First-principles data

When Ba3CuTa2O9 [C2/m, No. 12] is calculated with r2SCAN+U, the magnitude of CQ(Ta) is 235 MHz and the position of the highest-frequency peak in the tantalum NQR spectrum is 48.5 MHz.

When electrons in layered Li2Ti3O7 is calculated with r2SCAN with spin–orbit coupling, the Seebeck coefficient at 300 K and a carrier concentration of 1e+18 cm⁻³ is -665 uV/K, the Seebeck coefficient at 300 K and a carrier concentration of 1e+19 cm⁻³ is -467 uV/K, the Seebeck coefficient at 300 K and a carrier concentration of 1e+20 cm⁻³ is -269 uV/K and the Seebeck coefficient at 300 K and a carrier concentration of 1e+21 cm⁻³ is -90 uV/K.

We ran r2SCAN on Zr2Pt2AlSb [I-42d, No. 122] and found that its Frohlich coupling strength for holes is 0.524, its binding energy of the hole polaron is 14 meV and its averaged LO-phonon energy ELO is 26 meV.

We ran r2SCAN+SOC on MoB2 [Pmmn, No. 59] and found that its average volume per atom is 9.5 Å³ per atom. As measured, MoB2 (P6/mmm) has a volume of 8.14 Å³/atom (diffraction).

When BaSiP2 [C2/c] is calculated with r2SCAN+rVV10, the ΔHf is -0.90 eV atom⁻¹.

When half-Heusler TiPdSn [F-43m, No. 216] (at 600 K) is calculated with r2SCAN, the median mean free path of heat-carrying phonons is 43 nm, the median group velocity of heat-carrying phonons is 2.5 km s⁻¹ and the median relaxation time of heat-carrying phonons is 14 ps.

We ran r2SCAN+rVV10 on A7 P [R-3m, No. 166] (remark: without LO-TO splitting) and found that its maximum zone-center phonon frequency (no LO-TO splitting) is 400 cm^-1. Experiment gives P (orthorhombic A17 black phosphorus, Cmce) a highest zone-centre phonon of 467 cm⁻¹ (Raman).

We ran r2SCAN on TiPdAu4 [C2/m] and found that its N(EF) including spin-orbit coupling is 0.45 per eV per atom.

We ran r2SCAN on Sc6Pt5 [Immm, No. 71] and found that its average volume per atom is 18.8 Å³ per atom.

When Fr5Rb3F8 [R-3m, No. 166] is calculated with r2SCAN, the convex hull distance ΔE_hull is 15 meV per atom, the ρ_calc is 5.93 g/cm3 and the E_form (SOC) is -2.790 eV atom⁻¹.

When ordered Mg0.25Hg0.75S0.25Te0.75 [R3m, No. 160] is calculated with LDA, the ΔHf is -0.33 eV atom⁻¹.

We ran r2SCAN on Ba2Zn6Sn3 [P-62m, No. 189] and found that its g(EF) is 0.24 per eV per atom.

When Tl3Co2PaO6 [C2/m, No. 12] is calculated with r2SCAN+U, the convex hull distance ΔE_hull is 124 meV per atom, the ρ_calc is 9.75 g/cm3 and the E_form (SOC) is -1.705 eV atom⁻¹.

We ran r2SCAN with spin–orbit coupling on electrons in α-GaPO4 and found that its Seebeck coefficient at 600 K and a carrier concentration of 1e+18 cm⁻³ is -495 uV/K, its Seebeck coefficient at 600 K and a carrier concentration of 1e+19 cm⁻³ is -300 uV/K and its Seebeck coefficient at 600 K and a carrier concentration of 1e+20 cm⁻³ is -126 uV/K.

We ran HSE06 on B7NP6 [I-4m2, No. 119] (-1.2% uniaxial strain along [001]) and found that its theoretical electronic band gap is 1.24 eV.

We ran HSE06 on Rb2NpZrO6 [Fm-3m, No. 225] and found that its theoretical lowest direct bandgap is 3.59 eV.

We ran r2SCAN on Zr4GaN2 [Cmcm, No. 63] and found that its R(450 nm) is 47 %, its R(550 nm) is 48 %, its R(633 nm) is 50 % and its R(650 nm) is 50 %.

We ran r2SCAN on ScTa5Ru6 [Cmmm, No. 65] and found that its mean Bader atomic volume of scandium is 9.3 Å³, its mean Bader atomic volume of tantalum is 13.7 Å³ and its mean Bader atomic volume of ruthenium is 18.6 Å³.

We ran r2SCAN+rVV10 on SrLaI5 [P21/m, No. 11] and found that its number of 5d electrons per lanthanum atom in filled states is 1.8, its number of 4f electrons per lanthanum atom in filled states is 0.2, its occupied La 4f band centre relative to the VBM is -1.24 eV, its number of 5p electrons per iodine atom in filled states is 5.5 and its occupied I 5p band centre relative to the VBM is -1.43 eV.

When Ag3AuF8 [C222, No. 21] is calculated with r2SCAN, the theoretical electronic band gap is 0.00 eV.

When MoCoSi [Pnma] is calculated with mBEEF, the D(E) averaged from about 0.4 eV below to about 0.4 eV above EF is 0.758 states/eV per atom.

We ran r2SCAN+rVV10 on MgTe [P4/nmm, No. 129] and found that its number of 5s electrons per tellurium atom in filled states is 1.9, its occupied Te 5s band centre relative to the VBM is -10.32 eV, its number of 5p electrons per tellurium atom in filled states is 5.2 and its occupied Te 5p band centre relative to the VBM is -1.81 eV.

We ran HSE06 on Ba2HfTe4 [P21/m, No. 11] and found that its theoretical lowest direct bandgap is 2.09 eV, its theoretical band gap including spin-orbit coupling is 2.01 eV and its theoretical SOC-corrected minimum direct gap is 2.01 eV.

We ran r2SCAN+rVV10 on C9H12N2O5 [P21] and found that its energy separation between the two highest valence bands is 0.07 eV.